First-principles data

formula	space group	functional	result	measured
Dy2HfS5	Pnma	r2SCAN meta-GGA	modulus of elasticity in shear 51 GPa; modulus of elasticity 129 GPa	-
Gd2HfO5	Cmcm	r2SCAN meta-GGA	modulus of elasticity in shear 45 GPa; modulus of elasticity 122 GPa	-
beta-BaZr(PO4)2	-	r2SCAN meta-GGA	modulus of elasticity in shear 42.5 GPa; modulus of elasticity 106 GPa; Poisson's coefficient ν 0.25; density 3.82 g/cm3; modulus of hydrostatic compression 64.2 GPa; A^U 0.82	-
UN2	Fm-3m	r2SCAN meta-GGA	modulus of elasticity in shear 102 GPa; modulus of elasticity 272 GPa; Poisson's coefficient ν 0.33; density 12.1 g/cm3; modulus of hydrostatic compression 270 GPa; A^U 1.6	density 11.73 g/cm³ (face-centred cubic)
CaNbRh	P4/nmm	r²SCAN+rVV10	modulus of elasticity in shear 31.4 GPa; modulus of elasticity 82.6 GPa; Poisson's coefficient ν 0.31; density 6.17 g/cm3; modulus of hydrostatic compression 72.8 GPa; A^U 2.1	-
HfTaWB2	Amm2	r2SCAN meta-GGA	modulus of elasticity in shear 170 GPa; modulus of elasticity 418 GPa	-
Mg4Cu3	P6/mmm	r2SCAN meta-GGA	modulus of elasticity in shear 41.6 GPa; modulus of elasticity 104 GPa; Poisson's coefficient ν 0.25; density 4.16 g/cm3; modulus of hydrostatic compression 69.6 GPa; A^U 0.34	-
Mg3Ti4ReN8	R-3m	r2SCAN meta-GGA	modulus of elasticity in shear 182 GPa; modulus of elasticity 438 GPa	-
Ba2Zn3Ga4Sn	P-4m2	r2SCAN meta-GGA	modulus of elasticity in shear 27.8 GPa; modulus of elasticity 70.6 GPa; Poisson's coefficient ν 0.27; density 6.30 g/cm3; modulus of hydrostatic compression 51.7 GPa	-
La4PtSe2S	P2/m	r²SCAN+rVV10	modulus of elasticity in shear 32.6 GPa; modulus of elasticity 85.2 GPa; Poisson's coefficient ν 0.31; density 7.09 g/cm3; modulus of hydrostatic compression 72.5 GPa; A^U 0.60	-
CuBS2	P-4m2	r2SCAN meta-GGA	modulus of elasticity in shear 67.7 GPa; modulus of elasticity 171 GPa	-
beta-NaFeO2-type MgSiN2	-	r2SCAN meta-GGA	modulus of elasticity in shear 114 GPa; modulus of elasticity 284 GPa	shear modulus 113 GPa (powder), Young's modulus 281 GPa (ceramic)